rock-salt AgBr: calculated and measured properties

Density
- calculated, HSE06: 6.29 g/cm³
- calculated, PBE: 6.266 g/cm³
- calculated, vdW-DF-cx: 6.71 g/cm³
- calculated, r²SCAN+rVV10: 6.61 g/cm³
- calculated, optB86b-vdW: 6.56 g/cm³
- calculated, PBEsol: 6.831 g/cm³
- calculated, HSEsol: 6.7 g/cm³
- calculated, r2SCAN: 6.443 g/cm³
- calculated, rev-vdW-DF2: 6.51 g/cm³
- calculated, HSE06+D3: 6.72 g/cm³
- lab: 6.473 g/cm³ (bromyrite, 298 K)

Volume
- calculated, PET-MAD-S 1.6+D3(BJ) (machine-learned potential): 23.72 Å³/atom
- calculated, HSE06+D3: 23.21 Å³/atom
- calculated, CHGNet 0.3.0 (machine-learned potential): 25.33 Å³/atom
- calculated, r2SCAN: 24.19 Å³/atom
- calculated, PBEsol: 22.82 Å³/atom
- calculated, PBE: 24.9 Å³/atom
- calculated, revTPSS: 23.74 Å³/atom
- calculated, B3LYP: 26.54 Å³/atom
- calculated, LDA: 21.77 Å³/atom
- calculated, r²SCAN+D3(BJ): 23.6 Å³/atom
- calculated, r²SCAN+D4: 23.8 Å³/atom
- calculated, HSEsol: 23.28 Å³/atom
- calculated, HSE06: 24.78 Å³/atom
- calculated, RPBE: 26.93 Å³/atom
- lab: 24.07 Å³/atom (diffraction)
- lab: 24.04 Å³/atom (diffraction)

Heat capacity at 300 K
- calculated, PET-OMAD-S (machine-learned potential): 52 J/(K mol AgBr)
- calculated, PBEsol: 52.3 J/(K mol AgBr)
- calculated, r2SCAN: 52.48 J/(K mol AgBr)
- calculated, LDA: 51.38 J/(K mol AgBr)
- lab: 52.4 J/(mol K) (heat capacity, 298.15 K, evaluated compilation)
- lab: 52.38 J/(mol K) (heat capacity, cubic)
- lab: 50.6 J/(mol K) (heat capacity)

LO phonon
- calculated, r²SCAN+rVV10: 133 cm⁻¹
- calculated, r²SCAN0: 131 cm⁻¹
- calculated, r2SCAN: 127 cm⁻¹
- calculated, HSEsol: 130 cm⁻¹
- calculated, LDA: 132 cm⁻¹
- calculated, HSE06+D3: 136 cm⁻¹
- calculated, PBE+D3: 127 cm⁻¹
- calculated, revPBE+D3: 132 cm⁻¹
- calculated, r²SCANh: 129 cm⁻¹
- calculated, PBE: 115 cm⁻¹
- calculated, PBEsol: 125 cm⁻¹
- calculated, HSE06: 122 cm⁻¹
- calculated, PBE0: 124 cm⁻¹
- calculated, revPBE: 108 cm⁻¹
- lab: 17 meV, or 137 cm⁻¹ (low temperature)
- lab: 139 cm⁻¹
- lab: 138 cm⁻¹ (NaCl type)
- lab: 17.3 meV, or 140 cm⁻¹

Formation energy
- calculated, LDA: -0.506 eV/atom
- calculated, PBE: -0.384 eV/atom
- calculated, vdW-DF-cx: -0.278 eV/atom
- calculated, r²SCANh: -0.518 eV/atom
- calculated, r²SCAN0: -0.604 eV/atom
- calculated, PET-OMat (a learned potential that was trained on PBE), at its own relaxed structure and not DFT's: -0.329 eV/atom
- calculated, r2SCAN: -0.456 eV/atom
- calculated, optB86b-vdW: -0.302 eV/atom
- calculated, PBEsol: -0.383 eV/atom
- calculated, PBE0: -0.499 eV/atom
- calculated, revTPSS: -0.225 eV/atom
- calculated, HSE06: -0.487 eV/atom
- calculated, PET-MAD-S 1.6 (machine-learned potential): -0.541 eV/atom
- calculated, PBE+D3: -0.282 eV/atom
- lab: -100.6 kJ/mol, or -0.5213 eV/atom (formation enthalpy, rock-salt, 298 K)
- lab: -100.4 kJ/mol, or -0.5203 eV/atom (formation enthalpy, bromargyrite, 298 K)

Melting point
- calculated, r2SCAN: 434.9 K
- lab: 419 °C, or 692 K (cubic)

C11
- calculated, revPBE+D3: 78.4 GPa
- calculated, LAK: 57.4 GPa
- calculated, revPBE: 37.8 GPa
- calculated, r2SCAN: 66.5 GPa
- calculated, HSE06: 52.5 GPa
- calculated, LDA: 96.3 GPa
- calculated, PBE: 53.02 GPa
- calculated, vdW-DF3-opt2: 73.7 GPa
- calculated, r²SCAN+D4: 72.4 GPa
- calculated, PBE0: 55.1 GPa
- calculated, rVV10: 68.5 GPa
- calculated, MACE-MPA-0 (machine-learned potential): 55.05 GPa
- calculated, RPBE: 32.7 GPa
- calculated, PBEsol: 78.25 GPa
- lab: 56.3 GPa (rock-salt, single crystal, 300 K)
- lab: 56 GPa (single crystal, 298 K)
- lab: 56.1 GPa (NaCl type, single crystal, 300 K)

Band gap
- calculated, PBE+D3: 0.67 eV
- calculated, r2SCAN: 1.25 eV
- calculated, GW (G₀W₀@PBE): 1.78 eV
- calculated, DD-r²SCANH with spin-orbit coupling, on the r²SCAN structure: 2.57 eV
- calculated, mBJ: 2.65 eV
- calculated, r²SCAN's gap plus its shift to 300 K, by r²SCAN's harmonic phonons, and in part a learned potential's expansion of a structure that it relaxed and DFT didn't, on the r²SCAN structure: 1.09 eV
- calculated, PBE: 0.68 eV
- calculated, HSE06@PBE: 1.94 eV
- calculated, PBE0: 2.70 eV
- calculated, HSE06: 2.03 eV
- calculated, LDA: 0.37 eV
- calculated, GW (G₀W₀@LDA): 1.89 eV
- calculated, an optimally tuned hybrid with spin-orbit coupling: 2.78 eV
- calculated, PBEsol: 0.50 eV
- lab: 2.5 eV (powder, UV-vis diffuse reflectance)
- lab: 2.68 eV
- lab: 2.6 eV

C12
- calculated, r²SCAN+D3: 36.1 GPa
- calculated, PBE0: 31.6 GPa
- calculated, SCAN: 36.7 GPa
- calculated, BEEF-vdW: 26.4 GPa
- calculated, revPBE: 26.7 GPa
- calculated, PBEsol: 39.71 GPa
- calculated, revTPSS: 33.5 GPa
- calculated, r2SCAN: 35 GPa
- calculated, vdW-DF2: 27.3 GPa
- calculated, HSE06: 30.8 GPa
- calculated, PBE: 31.82 GPa
- calculated, BLYP: 27.9 GPa
- calculated, LDA: 46.7 GPa
- calculated, B3LYP: 28.8 GPa
- lab: 32.8 GPa (cubic, single crystal, 298 K)
- lab: 33 GPa (single crystal, 293 K, ultrasonic)
- lab: 32.7 GPa (NaCl type, single crystal, 300 K)
- lab: 33.8 GPa (single crystal, 293 K, ultrasonic)

Poisson's ratio
- calculated, PBEsol: 0.406
- calculated, HSE06: 0.387
- calculated, PET-OMat-S (machine-learned potential): 0.391
- calculated, LDA: 0.408
- calculated, RPBE: 0.402
- calculated, GFN1-xTB (tight binding): 0.407
- calculated, r2SCAN: 0.398
- calculated, PBE0: 0.388
- calculated, PBEsol+D3(BJ): 0.411
- calculated, MS2: 0.407
- calculated, revTPSS: 0.415
- calculated, r²SCANh: 0.392
- calculated, PBE: 0.397
- calculated, PBE+D3: 0.4
- lab: 0.399 (rock salt, single crystal, 300 K, Hill average of measured single-crystal constants, ultrasonic pulse)